Simulation summary

BEEF-vdW run on IrCo₅Al₆ in #65 finished: formation energy per atom = -0.66 eV per atom
r2SCAN+rVV10 shifted to the HSE06 gap run on C13H24N2O in P2/c finished: direct optical absorption onset E_onset at 1 μm⁻¹ = 6.79 eV, calculated E_onset − Eg = 0.62 eV, direct optical absorption onset E_onset at 10 μm⁻¹ = 7.00 eV, α at 589 nm (direct transitions only) = 0.00 per μm, photovoltaic efficiency limit of a 0.5 μm film from direct optical transitions = 0.0 %
r2SCAN+rVV10 run on ordered Cs₀.₅Rb₀.₅SnAs in #156 finished: energy separation between the two highest valence bands = 0.83 eV
DFT (PBEsol) run on Cu₆MgAl in #225 finished: wavenumber of the lowest-lying optical phonon at the Brillouin zone centre (negative if imaginary) = 90.16 cm^-1
r2SCAN meta-GGA run on ilmenite-type CuVO₃ in #148 finished: static relative permittivity = 36.5
r2SCAN meta-GGA run on ScRu₂Si₂ in #139 finished: reflectance (λ = 450 nm) = 40 %, reflectance (λ = 550 nm) = 48 %, reflectance (λ = 633 nm) = 47 %, reflectance (λ = 650 nm) = 47 %
HSE06 hybrid DFT run on elemental silicon, B substitutional next to the Fe interstitial (B_Si–Feᵢ) finished: total magnetic moment in charge state +1 = 4 Bohr magnetons, total magnetic moment in charge state 0 = 3 Bohr magnetons
r2SCAN meta-GGA run on L12 TaIr₃ in #221, at 300 K finished: percentage ratio of third-order to harmonic forces under classical thermal sampling = 12, four-phonon percentage of the total scattering rate of heat-carrying phonons = 28, off-diagonal contribution to lattice thermal conductivity in percent = 0.00
SevenNet-0 (machine-learned potential) run on CdPbO₃ in #148 finished: wavenumber of the lowest-lying optical phonon at the Brillouin zone centre (negative if imaginary) = 79.47 cm^-1
r2SCAN+D3(BJ)-ATM run on Cs₂TeCl₄Br₂ in #139 finished: formation energy per atom = -1.54 eV per atom
r2SCAN meta-GGA run on Pb2OBrF in Cmme finished: electric field gradient (EFG) Vzz at bromine nuclei = -2.25 ×10²¹ V/m², EFG asymmetry parameter η at the Br site = 0.54, absolute value of the nuclear quadrupole coupling constant of bromine = 16.8 MHz, highest nuclear quadrupole resonance frequency of bromine = 8.77 MHz, electric field gradient (EFG) Vzz at fluorine nuclei = -1.28 ×10²¹ V/m², EFG asymmetry parameter η at the F site = 0.28
r2SCAN meta-GGA run on YCuSe₂ in #156 finished: DOS effective mass md* of the conduction band = 2.2 m0, Nc at 300 K = 8.2e+19 cm^-3, spacing of the two lowest CBs = 1.91 eV, hole effective mass = 0.58 m0, valence band DOS mass = 1.0 m0, hole effective density of states (Nv) at 300 K = 2.6e+19 cm^-3
r2SCAN meta-GGA run on MgPd₄Pt in #65 finished: elastic constant C11 = 214 GPa, elastic constant C12 = 149 GPa, elastic constant C13 = 146 GPa, elastic constant C22 = 220 GPa, elastic constant C23 = 150 GPa, elastic constant C33 = 213 GPa
r2SCAN meta-GGA run on La₂N₂Te in #15 finished: highest polar LO phonon frequency = 494 cm^-1
r2SCAN+rVV10 run on orthorhombic Pd₃B(010) on rhombohedral Bi₂Te₂Se(0001) finished: shortest interatomic distance across the interface = 2.60 angstrom, interfacial dipole = 0.00879 eV
DFT-LDA run on Ag₃AlGa₂S₆ in #157, P31m order with 33% unlike pairs (remark: doubtful: it includes the strain energy of another functional's geometry) finished: total energy minus that of the P31m configuration in which 67% of pairs are unlike = -0.324 meV per atom
HSE06 hybrid DFT run on Cd₂SiTe₄ in #121, on the lattice of Mg2SiTe4 finished: calculated Eg = 2.21 eV
SCAN run on TiTaAl₂ in #65 finished: V/N = 16.1 Å^3/atom
DD-r2SCANH with spin-orbit coupling run on ordered Mg₀.₂Zn₀.₈S in #156 finished: calculated Eg = 4.10 eV
r2SCAN+U run on Rb2NaUCl8 in P2/m finished: hull distance = 92 meV per atom, mass per unit volume = 2.67 g/cm³
WC run on orthorhombic ZnGeN2 in Pna21 finished: calculated Eg = 1.90 eV [experimental value: band gap 3.4 eV (photoluminescence)]
r2SCAN+U+rVV10 run on KCrVCl₆ in #163 finished: shear modulus = 11.6 GPa, modulus of elasticity in tension = 30.0 GPa, transverse contraction ratio = 0.29, mass per unit volume = 2.53 g/cm³, bulk modulus = 21.2 GPa, AU = 1.5
HSE06 hybrid DFT run on HfSnO₄ in #65 finished: calculated Eg = 4.17 eV
r2SCAN+rVV10 run on Fe₃InPb₂ in #65 finished: calculated Eg = 0.00 eV
r2SCAN meta-GGA run on Sc3MgPt2 in Fd-3m finished: V/N = 19.1 Å^3/atom
r2SCAN and r2SCAN+rVV10 run on (NH₄)₂SrFe(CN)₆ in #14 finished: highest polar LO phonon frequency = 3377 cm^-1
HSE06 hybrid DFT run on Li₂ScIO₆ in #146, missing O atom (VO), site 9b at 0.05 0.68 0.29 (remark: further charges may be stable) finished: ε(2+/+) − Ev = 2.02 eV, Ec − ε(2+/+) = 2.64 eV, ε(+/0) − Ev = 2.13 eV, donor ionization energy (+/0) = 2.53 eV
r2SCAN+rVV10 run on Ba₄IrAuBr₂ in #10, 193Ir Mössbauer spectrum finished: Ir isomer shift δ (vs. Ir metal) = 3.02 mm/s
HSE06 hybrid DFT run on CaCr3O(PO4)3 in P21/m finished: highest Cr on-site moment magnitude within atom-centered spheres = 2.48 Bohr magnetons
r2SCAN meta-GGA run on Sc₂VIr₅B₂ in #127 finished: unscreened Drude plasma frequency ħω_p = 2.38 eV, smallest principal value of unscreened ħω_p = 0.66 eV, energy of the lowest-lying plasmon = 22.10 eV, solar absorptivity of the opaque material = 47 %, daylight transmittance of a 10 nm film = 16 %, hyperbolic spectral bandwidth Δ(ħω) = 0.20 eV
HSE06 hybrid DFT run on monoclinic zirconium(IV) oxide, Si replacing Zr next to an O self-interstitial (Si_Zr–Oᵢ) (remark: the host may rearrange around Si_Zr–O_i(+2)) finished: total magnetic moment in charge state +2 = 0 Bohr magnetons
DFT (PBEsol) run on Sr₂CoB₂O₆ in #12 finished: calculated Eg = 0.17 eV [experimental value: band gap 3.5 eV (powder, UV-vis diffuse reflectance)]